Computed values

| Formula | Symmetry | experiment | Method | Mean atomic volume [Å³/atom] |
|---|---|---|---|---|
| Al3Ca3O14SbSi2 | P321 | - | r2SCAN | 12 |
| V3SnN | Pm-3m | - | HSE12s | 13 |
| LaS6Yb3 | P21/m | - | r2SCAN+rVV10 | 23 |
| RbSe4TlY2 | P-6m2 | - | rSCAN | 30 |
| Ba2FInO3 | P4/nmm | - | r2SCAN+D3(BJ) | 17 |
| GdPd2Si | Pnma | - | r2SCAN | 18 |
| C15H13NO3 | P-1 | - | r2SCAN+rVV10 | 9 |
| V2W | I4/mmm | - | HSE06 | 14 |
| Ag4SrZn | P-6m2 | - | r2SCAN | 21 |
| Ba2Au4In3Ga | P-4m2 | - | r2SCAN | 26 |
| CsAgPaS3 | Cmcm | - | r2SCAN+rVV10 | 28 |
| BaF5Ga | P21 | BaF5Ga (P212121): volume 14.02 Å³/atom (diffraction) | r2SCAN | 14 |
| BrTe3 | P-1 | - | r2SCAN+rVV10 | 37 |
| KZn(HSO4)(SO4)·2H2O | P1 | - | r2SCAN | 11 |
| Cr2O7Sc2 | C2/m | - | r2SCAN+U | 13 |
| ZrRu2In | Cmmm | - | PBEsol | 17 |